DFT results

Nb2PdIn [Pmma] by DFT-r2SCAN => nearest neighbours (Nb–Nb) 2.80 Å, nearest neighbours (Pd–In) 2.81 Å
InAs0.8125P0.1875/In0.9375Ga0.0625As heterostructure, coherently strained to (001)-oriented InAs0.8125P0.1875 by HSE06 with spin–orbit coupling => electron barrier from the first layer into the second -0.086 eV, hole barrier from the first layer into the second -0.078 eV, calculated first layer's gap 0.484 eV, calculated second layer's gap 0.319 eV
Pt4AgAu4 [I4/mmm] by DFT-r2SCAN => shear modulus 38.4 GPa, Young's modulus 108 GPa, Poisson ratio 0.41, density 18.9 g/cm³, hydrostatic bulk modulus 191 GPa, universal anisotropy index 1.4
C15H10BBrF2N2 [P-1] by r²SCAN with spin–orbit coupling => valence spin splitting 0.00 meV, valence spin splitting coefficient α 0.00 eV Å, conduction spin splitting 0.00 meV, conduction spin splitting coefficient α 0.00 eV Å
ZrNbSn [I4/mmm], +3% biaxial strain in the (110) plane by DFT-r2SCAN => lattice constant a 4.084 Å, lattice constant c 16.04 Å, density 7.525 g/cm³, mean distance to the nearest neighbour 2.877 Å, shortest distance from Sn to its first shell of neighbours 2.901 Å, longest distance from Sn to its first shell of neighbours 3.046 Å
CaTa2O4 [Pbcm] by DFT-HSE06 => calculated least direct gap 2.49 eV, calculated band gap with spin-orbit coupling 2.10 eV, density 8.87 g/cm³, energy above competing phases 25 meV/atom
MgCdSSe [R3m], +0.75% uniaxial strain along [0001] by DFT-HSE06 => volume 26 Å³/atom
Ta4FeSiB2 [I4/mcm], (001)-oriented surface by DFT-r2SCAN => work function 4.7 eV
ZnGe2F6 [C2/c], p-type carriers by HSE06 with spin–orbit coupling => Seebeck coefficient at 300 K (doping 1e+18 per cm³) 582 μV/K, Seebeck coefficient at 300 K (doping 1e+19 per cm³) 385 μV/K, Seebeck coefficient at 300 K (doping 1e+20 per cm³) 196 μV/K, Seebeck coefficient at 300 K (doping 1e+21 per cm³) 52 μV/K
CsMgUSe3 [P21/m] by r²SCAN+rVV10 => energy above hull 53 meV/atom, cohesive energy 4.32 eV/atom, density 5.16 g/cm³, formation energy with spin-orbit coupling -1.512 eV/atom
A15 Ta3Au [Pm-3n] by DFT-r2SCAN => volume 18 Å³/atom; vs observed: volume 17.78 Å³/atom (diffraction)
CuMoFe2Pt4 [P4/mmm], +1.5% biaxial strain in the (001) plane by DFT-PBEsol => volume 14 Å³/atom
Ca2La3Pt2 [C2/m] by DFT-r2SCAN => energy of formation -0.7 eV/atom
LaAgHg [P-6m2] by DFT-r2SCAN => unscreened plasma energy of free electrons 4.16 eV, least unscreened plasma energy over polarisations 3.73 eV, lowest plasmon 10.73 eV, plasmonic quality −ε1/ε2 at 633 nm 1.1, sunlight absorbed by an opaque piece 35 %, daylight through a 10 nm film 40 %
ScNi9Sb2 [P4/mmm] by DFT-r2SCAN => states at the Fermi level 0.36 per eV per atom
Mg2TaMoO6 [P21/m] by r²SCAN+U => elastic constant (C46) -4.4 GPa